At the r²SCAN level, Pd5Sn7 in I4mm shows a bulk modulus B of 98 GPa.
According to r²SCAN+U, CaLaCrSnO6 in Pc has a magnetic moment per atom of 0.30 μ_B/atom.
According to r²SCAN, KP4N7 in Pnma (at 300 K) has a frequency below which phonons contribute 50% of κ_L of 90 cm^-1 and a frequency below which phonons contribute 90% of κ_L of 359 cm^-1.
At the r²SCAN level, Fe13Si2 in P-1 shows a formation energy per atom of -0.12 eV/atom.
At the r²SCAN level, ZrPd14Au in P4/mmm shows a density of states at the Fermi energy of 1.08 per eV per atom.
At the r²SCAN+rVV10 level, VTcN4H4 in Pbcm shows a bulk modulus B of 85 GPa.
At the r²SCAN level, Co4MnSe8 in F-43m (at 300 K) shows a frequency below which phonons contribute 50% of κ_L of 42 cm^-1 and a frequency below which phonons contribute 90% of κ_L of 90 cm^-1.
At the r²SCAN level, SrCa4O5 in C2/m shows a rate of change of the top mode's frequency with pressure of 4.3 cm-1/GPa, a −d ln ω_max/d ln V of 0.99, a lowest mode Grüneisen parameter γ_i, excluding modes below 50 cm-1 of 0.88 and a bulk modulus B of 110 GPa.
At the r²SCAN level, AlAmTeO6 in P-31c shows a calculated energy gap of 0.64 eV.
At the HSE level, copper monoxide (CuO) in P42/mmc (+4.5% biaxial strain in the (100) plane, other dimensions held) (remark: without LO-TO splitting) shows a maximum zone-center phonon frequency (no LO-TO splitting) of 438 cm^-1. In the lab, unstrained CuO (monoclinic (tenorite), C2/c) shows a highest zone-centre phonon of 625 cm⁻¹ (powder, 300 K, Raman spectroscopy).
At the r²SCAN+rVV10 level, a (10-11)-oriented Pb2Bi2Te5 surface in P-3m1 (a half layer of Te termination above Te and Te) shows an azimuthally averaged tensile surface stress of 0.9 N/m.
At the the study of a defect (r²SCAN, along one configuration coordinate) level, substitutional Ir on the Si site (Ir_Si) in Mg2Si2As3P in C2 shows a FWHM of the defect emission band at 300 K of 0.25 eV and a Huang-Rhys factor of the defect of 6.8.
According to HSE, KVI4 in P-1 has a calculated energy gap of 1.46 eV.
According to r²SCAN+rVV10 with HSE06 band edges, a BaHfN2(001)/Se(10-10) stack has a valence band offset of BaHfN2 with respect to Se of 0.12 eV and a conduction band offset of BaHfN2 with respect to Se of 0.68 eV.
According to r²SCAN, the 193Ir Mössbauer spectrum of Y2IrSi2 in P4/mbm has an Ir isomer shift relative to Ir metal of -0.05 mm/s.
At the r²SCAN level, CrFeRh2 in Pmmm shows a volume per atom of 13.2 Å³/atom.